Simulation summary

| formula | space group | system | method | remark | result | experiment |
|---|---|---|---|---|---|---|
| BiGaTe | Pm, monoclinic | - | r2SCAN+rVV10 | - | bismuth phonon band centre 77 cm^-1; gallium phonon band centre 156 cm^-1; tellurium phonon band centre 106 cm^-1 | - |
| CaBi2HfO6 | R3, rhombohedral | Ca monovacancy, in the growth that favours it most | r2SCAN with HSE06 band edges | - | energy of defect formation with the Fermi level at the gap centre 0.45 eV | - |
| FeGeS | P21/c | - | DFT (r2SCAN) | - | stiffness coefficient c44 152 GPa; stiffness coefficient c55 146 GPa; stiffness coefficient c66 83.8 GPa; stiffness coefficient c15 2.4 GPa; stiffness coefficient c25 -2.2 GPa; stiffness coefficient c35 0.1 GPa | - |
| Ti5ZnAl2 | C2/m, monoclinic | Pb dopant on an Al site, 1 in 8 | DFT (LDA) | doubtful: it includes the strain energy of another functional's geometry | substitution energy E_sub 1.02 eV | - |
| CoInAl4 | Pmma, orthorhombic | - | DFT (r2SCAN) | metallic, and in good metals electrons carry most of the heat | bulk-to-shear modulus ratio 1.97; v_l 5.85 km/s; transverse speed of sound 3.22 km/s; average sound velocity 3.59 km/s; Debye temperature T_D 420 K; κ_min 1.1 W m⁻¹ K⁻¹ | - |
| Ca2B6O11 | P2_1/c, monoclinic | interstitial Ca | hybrid DFT (HSE06) | - | transition level ε(2+/+) measured from the VBM 5.01 eV; transition level ε(2+/+) measured down from the CBM 2.51 eV; transition level ε(+/0) measured from the VBM 5.58 eV; transition level ε(+/0) measured down from the CBM 1.95 eV | - |
| BeCd3Se4 | I-42m | - | PET-OMAD-S (machine-learned potential) | - | lowest zone-center optical phonon frequency (negative if imaginary) 51.93 cm^-1; directionally averaged lattice thermal conductivity κ_L at 300 K 5.167 W m⁻¹ K⁻¹; κ_lat ⊥ c at 300 K 5.388 W m⁻¹ K⁻¹; κ_ph ∥ c at 300 K 4.723 W m⁻¹ K⁻¹; average lattice thermal conductivity of the isotopically pure crystal at 300 K 5.301 W m⁻¹ K⁻¹ | - |
| La2Pd2Ge3 | Cmcm, orthorhombic | - | DFT (r2SCAN) | - | orbital-resolved DOS at E_F for La 5d (eV⁻¹ per La atom) 0.58; orbital-resolved DOS at E_F for La 4f (eV⁻¹ per La atom) 0.060; orbital-resolved DOS at E_F for Pd 4d (eV⁻¹ per Pd atom) 0.29; orbital-resolved DOS at E_F for Ge 4s (eV⁻¹ per Ge atom) 0.016; orbital-resolved DOS at E_F for Ge 4p (eV⁻¹ per Ge atom) 0.32 | - |
| ScPtAl2 | Cmcm, orthorhombic | - | DFT (r2SCAN) | - | plasma energy 4.09 eV; square root of the mean-square Fermi velocity 5.48 ×10⁵ m/s; resistivity–mean free path product (ρλ) 17.5 ×10⁻¹⁶ Ω m²; min. plasma freq. 3.09 eV; maximum plasma frequency 5.02 eV; figure of merit ρλ along the optimal transport axis 12.1 ×10⁻¹⁶ Ω m² | - |
| Cu2MnI4 | P-42m, tetragonal | - | r2SCAN+U+rVV10 | - | energy above hull (E_hull) 45 meV atom⁻¹; ρ_calc 5.21 g/cm3; formation energy with SOC -0.412 eV per atom | - |
| BiAsN | C2/m, monoclinic | - | r2SCAN+rVV10 | - | ΔH_f 0.09 eV per atom | - |
| YbZr2Ru3 | P4/mmm, tetragonal | - | DFT (r2SCAN) | - | mean Bader effective charge Q_B of Yb 1.30 e; mean Bader effective charge Q_B of Zr 1.55 e; mean Bader effective charge Q_B of Ru -1.47 e | - |
| rocksalt YSe | Fm-3m, cubic | - | LAK | - | mean atomic volume 24.8 Å^3/atom | volume 23.19 Å³/atom (diffraction) |
| TaNb2VTe8 | R3m, rhombohedral | - | r2SCAN + SOC | - | magnetic anisotropy energy density -5.98 MJ/m³; E_MAE -3.0 meV per magnetic atom; spin part of the magnetisation 0.13 T | - |
| Ta3RuPt2 | Pmma, orthorhombic | - | DFT (r2SCAN) | - | orbital-resolved DOS at E_F for Ta 5d (eV⁻¹ per Ta atom) 1.03; orbital-resolved DOS at E_F for Ru 4d (eV⁻¹ per Ru atom) 0.80; orbital-resolved DOS at E_F for Pt 5d (eV⁻¹ per Pt atom) 0.32 | - |
| Rb3UI2Cl6 | C2/m, monoclinic | - | r2SCAN+U | - | ΔH_f -1.88 eV per atom | - |
| rutile MgF2 | - | H in an interstitial position | r2SCAN with HSE06 band edges | further charges may be stable | zero-phonon transition energy for hole capture by the q = -1 defect 6.65 eV; Franck–Condon shift for hole capture at charge -1 2.99 eV; mean phonon energy E_ph for capture of a hole by the -1 charge state 49 meV; S (Huang–Rhys, lower bound) for h⁺ capture at q = -1 60.8; classical hole capture barrier (q = -1) 1.12 eV; PL peak position for radiative hole capture by the -1 charge state 3.66 eV | - |
| Ti3Fe8Al | R3m | - | DFT (r2SCAN) | - | orbital-resolved DOS at E_F for Ti 3d (eV⁻¹ per Ti atom) 0.56; orbital-resolved DOS at E_F for Fe 3d (eV⁻¹ per Fe atom) 0.48; orbital-resolved DOS at E_F for Al 3p (eV⁻¹ per Al atom) 0.35 | - |
| SmAsSe | P4/nmm | - | DFT (r2SCAN) | has imaginary modes; may be too low, without LO-TO splitting | frequency of the highest phonon mode 193 cm^-1 | - |
| FrLiHgTeSe | C222_1, orthorhombic | - | DFT-PBEsol | - | lowest zone-center optical phonon frequency (negative if imaginary) 26.99 cm^-1 | - |
| hexagonal Cu3As(11-21) | P6_3cm, hexagonal | - | DFT (r2SCAN) | perhaps lowered by a distortion | γ_surf 0.65 J/m² | - |
| GdPd | Cmcm, orthorhombic | - | BEEF-vdW, with its ensemble's spread | - | ΔH_f -0.86 eV per atom | formation enthalpy -165 kJ/mol, or -0.856 eV per atom (by direct synthesis calorimetry) |
| Bi2MnO4 | P2_1/c, monoclinic | - | r2SCAN+U | - | largest atomic magnetic moment 4.19 μB; magnetization 0.00 T; energy by which FM order is favored over the best competing order -22 meV per magnetic atom | - |
| Lu2GeBr2 | R-3m, rhombohedral | - | r2SCAN+rVV10 | - | ΔH_f -1.58 eV per atom | - |
| LaY2Fe9 | R-3m, rhombohedral | - | DFT-PBEsol | - | density of states N(E) averaged over approximately E_F ± 0.4 eV 1.079 states/eV per atom; spin polarization ratio near the Fermi energy -19.84 %; maximum local spin moment 2.225 μB | - |
| La2BiN | P4/nmm, tetragonal | - | r2SCAN + SOC | The undoped crystal's own electrons and holes change the coefficient by 10 μV/K or more up to 10²⁰ per cm³ at 300 K, up to 10²⁰ at 600 K and up to 10²¹ at 900 K, and the second set's often at heavier doping and lower temperature too. Those values, of which some even have their sign reversed, hang on the overlap, and on giving electrons and holes the same relaxation time. r2SCAN can close a real gap | electrical conductivity per relaxation time σ/τ of the undoped material at 300 K 14 ×10¹⁸ per Ω m s; electrical conductivity per relaxation time σ/τ of the undoped material at 600 K 17 ×10¹⁸ per Ω m s; electrical conductivity per relaxation time σ/τ of the undoped material at 900 K 21 ×10¹⁸ per Ω m s | - |
| Y4Bi2AsS | P2/m, monoclinic | - | r2SCAN+rVV10 | - | Y 4d electron count per atom (filled states) 2.0; Bi 6s electron count per atom (filled states) 1.6; Bi 6s-band center vs. E_F (occupied states) -11.17 eV; Bi 6p electron count per atom (filled states) 3.8; Bi 6p-band center vs. E_F (occupied states) -2.59 eV; As 4s electron count per atom (filled states) 1.5 | - |
| cubic InSb(100) deposited on cubic CdTe(100), fit 2 | - | - | r2SCAN+rVV10 | - | shortest interatomic distance across the interface 2.76 Å | - |
| Sc2OS2 | P4/nmm, tetragonal | +3.6% biaxial strain in the (001) plane | SCAN | - | calculated smallest valence-to-conduction band gap at the same k-point 0.496 eV | - |
| Cs2MoI6 | Fm-3m, cubic | - | r2SCAN+U+rVV10 | - | mean atomic volume 41.5 Å^3/atom | - |
| Mg4IrAg3 | P4/mmm | - | DFT (r2SCAN) | - | stiffness coefficient c11 127 GPa; stiffness coefficient c12 71.2 GPa; stiffness coefficient c13 67.2 GPa; stiffness coefficient c33 105 GPa; stiffness coefficient c44 62.5 GPa; stiffness coefficient c66 62.8 GPa | - |
| Fe7TlN2 | P4/mmm, tetragonal | - | PET-OMat-S (machine-learned potential) | - | lowest zone-center optical phonon frequency (negative if imaginary) 75.61 cm^-1 | - |